{"formula": "VB3O6", "sg": "P-1, no. 2", "xc": "r2SCAN+U", "net spin moment [μ_B/atom]": 0.00}
{"formula": "HfY2CaO6", "sg": "R3, no. 146", "xc": "r2SCAN", "calculated density [g/cc]": 5.90, "signed distance to the hull of all other phases (positive above) [meV per atom]": 52, "cohesive energy [eV per atom]": 7.08}
{"formula": "CrCoLi2O4", "sg": "Imma, no. 74", "xc": "r2SCAN+U", "calculated density [g/cc]": 4.71, "signed distance to the hull of all other phases (positive above) [meV per atom]": 12}
{"formula": "HfSiC2", "sg": "P3m1", "xc": "LDA", "min. optical phonon freq. at Γ (imag. as negative) [1/cm]": 163.0}
{"formula": "Rb2CuCrCl6", "sg": "Fm-3m", "xc": "r2SCAN+U", "ΔEf [eV per atom]": -1.61}
{"formula": "FeN4", "sg": "P4/mmm", "xc": "r2SCAN", "visible light transmission (VLT) at 200 nm film thickness [%]": 0.0, "R at 633 nm [%]": 43, "−ε1/ε2 at 633 nm": 0.00, "633 nm reflectivity contrast between light polarizations [points]": 5}
{"formula": "Na2N2O5", "sg": "P1, no. 1", "xc": "PBEsol", "average volume per atom [Å3/atom]": 13.8}
{"formula": "Cd3PCl3", "sg": "Pm-3m", "xc": "r2SCAN+rVV10", "net spin moment [μ_B/atom]": 0.00}
{"formula": "Mn5Na2O10", "sg": "C2/m, no. 12", "xc": "r2SCAN+U", "net spin moment [μ_B/atom]": 0.29}
{"formula": "SnTh", "sg": "Pm-3m, no. 221", "xc": "PBEsol+SOC", "calculated band gap [eV]": 0.00}
{"formula": "TlMg2Li", "sg": "Fm-3m, no. 225", "xc": "r2SCAN", "intrinsic resistivity at 300 K [μΩ-cm]": 29.3}
{"formula": "Mn2SrBaO6", "sg": "Fm-3m, no. 225", "xc": "r2SCAN", "remark": "not the ground state; doubtful: it includes the strain energy of another functional's geometry", "ΔEf [eV per atom]": -2.52}
{"formula": "GeSn2S3Se3", "sg": "Cm", "case": "sheet, 2 layers", "xc": "r2SCAN+rVV10", "cleavage energy [J/m^2]": 0.29}
{"formula": "wolframite-type ReMnO4", "xc": "r2SCAN+rVV10", "calculated density [g/cc]": 7.67, "signed distance to the hull of all other phases (positive above) [meV per atom]": 36, "cohesive energy [eV per atom]": 5.67, "density of states at the Fermi level [per eV per atom]": 0.31}
{"formula": "ZnNi2TiSb2", "sg": "I-42d, no. 122", "xc": "PBE", "calculated density [g/cc]": 7.46, "cohesive energy [eV per atom]": 3.97, "density of states at the Fermi level [per eV per atom]": 0.02}
{"formula": "AuRbCs2Ge4", "sg": "Pmn2_1, no. 31", "xc": "r2SCAN+rVV10", "G [GPa]": 10, "Young modulus [GPa]": 26}
{"formula": "normal spinel magnesium orthostannate", "xc": "PBE+D3", "electron band mass [m_e]": 0.27}
{"formula": "germanium (Ge)", "sg": "P4_32_12, no. 96", "xc": "PBE", "calculated band gap [eV]": 0.28}
{"formula": "rock-salt magnesium selenide", "sg": "Fm-3m, no. 225", "xc": "PBE", "average volume per atom [Å3/atom]": 20.9}
{"formula": "VFeNaO4", "sg": "I-4, no. 82", "xc": "r2SCAN+rVV10", "calculated density [g/cc]": 3.38, "cohesive energy [eV per atom]": 5.33}
{"formula": "hcp Y", "sg": "P63/mmc", "case": "at 2 GPa", "xc": "PET-OMAD-S (machine-learned potential)", "average volume per atom [Å3/atom]": 29.7, "lab value": "Y (P63/mmc) at ambient pressure: volume 33.79 Å³/atom (diffraction)"}
{"formula": "ordered GeS0.5Te0.5", "sg": "R3m, no. 160", "case": "biaxially strained by +1.5% in the (0001) plane", "xc": "rev-vdW-DF2", "average volume per atom [Å3/atom]": 24.1}
{"formula": "Sc2Ba3As2O5", "sg": "C2/m, no. 12", "xc": "r2SCAN", "net spin moment [μ_B/atom]": 0.00}
{"formula": "fcc copper", "xc": "PBE", "mean density of states in a window of roughly ±0.4 eV centred on EF [states/eV per atom]": 0.328}